At the r²SCAN level, EuZn₂As₂ (space group P3̄m1, No. 164) shows a modulus of rigidity of 37.8 GPa, an elastic modulus of 94.5 GPa, a Poisson's ratio σ of 0.25, a ρ of 6.64 g/cm3, a bulk modulus −V(∂P/∂V) of 62.8 GPa and an A^U of 0.36.

According to r²SCAN, MgTiIrCu (space group F4̄3m, No. 216) has a formation energy per atom of -0.5 eV atom⁻¹.

According to r²SCAN, BaIrAl₃ (space group Pm3̄m, No. 221) has an interband ε2 at 3 eV of 19 and an interband ε2 at 5 eV of 6.8.

At the r²SCAN+rVV10 level, BaSrAuP (space group F4̄3m, No. 216) shows a ∂Eg/∂p of -8.2 meV/GPa, a calculated slope of Eg versus the natural logarithm of volume of 0.39 eV, a calculated aV (lowest direct gap) of 0.53 eV and a bulk modulus −V(∂P/∂V) of 47.2 GPa.

At the r²SCAN+D3 level, Li2MoO4 (space group R-3) (remark: of the electrons alone, at long wavelengths) shows an index of refraction (n) of 1.68 and a refractive index anisotropy (Δn) of 0.00279.

At the HSE level, the (100) surface of Bi2AsS2 (space group C2/m) (ending in S over Bi and As, from the bulk band edges) shows a conduction band minimum below the vacuum level of 4.6 eV.

At the DD-RSH-CAM level, Hᵢ in Sc₁₁Nb₃O₂₄ (space group P1, No. 1) shows a transition level ε(+1/0) measured from the VBM of 4.42 eV, a transition level ε(+1/0) measured down from the CBM of 1.39 eV, a transition level ε(0/-1) measured from the VBM of 4.69 eV and a transition level ε(0/-1) measured down from the CBM of 1.12 eV.

When Y3TaO7 (C2221) is measured, the volume is 13.17 Å³/atom (diffraction). According to r²SCAN, Y₃TaO₇ (space group P1, No. 1) has a V/N of 14 A^3/atom.

According to r²SCAN+U shifted to the HSE06 gap, MgTaMoO₆ (space group P4₂nm, No. 102) has a n(E ⊥ c) at 589 nm of 2.59 and an index of refraction along c at a wavelength of 589 nm of 2.56.

At the BEEF-vdW level, neutral V_Pt (site 4 of 5) in WPt₁₄Pd (space group P4/mmm, No. 123) (32-atom cell, μi = μi(pure element)) shows a formation enthalpy of 1.1 eV.

According to r²SCAN, SrRh2Al2 (space group P4/nmm) has a formation energy per atom of -0.8 eV atom⁻¹.

At the r²SCAN shifted to the HSE06 gap level, Al₂(Se₂O₅)(SeO₃)₂ (space group Pc, No. 7) shows a direct-transition absorption onset at α = 1 × 10⁴ cm⁻¹ of 4.75 eV, a calculated optical absorption onset relative to Eg of 0.04 eV, a direct-transition absorption onset at α = 10 × 10⁴ cm⁻¹ of 4.89 eV, an absorption coefficient at 589 nm from direct transitions of 0.00 per μm and a theoretical maximum power conversion efficiency of a 0.5 μm thick solar cell from direct absorption of 0.0 %.